## FrLiWO₄ in I-4
r²SCAN+U results
mean atomic volume: 21 A^3/atom

## PF₃ in P2₁3
HSE06+D3 results
mean atomic volume: 19 A^3/atom

## Sr₅N₂Se₂ in C2/m, at 8 GPa
PET-OMat-S (machine-learned potential) results
mean atomic volume: 23 A^3/atom

## MgZn₃S₂Se₂ in C2
DFT (PBEsol) results
mean atomic volume: 22 A^3/atom

## beta-MoB₂ in R-3m, at 10 GPa
HSE12s results
mean atomic volume: 9 A^3/atom
measured: MoB2 (P6/mmm) at ambient pressure: volume 8.36 Å³/atom (diffraction)

## ordered Mg₀.₅Cd₀.₅S in P-4m2
SevenNet-0 (machine-learned potential) results
mean atomic volume: 25 A^3/atom

## Sr4CdHgAs4 in Cm
DFT (PBEsol) results
mean atomic volume: 28 A^3/atom

## 2H-AlN
revTPSS results
mean atomic volume: 11 A^3/atom
measured: volume 10.43 Å³/atom (diffraction)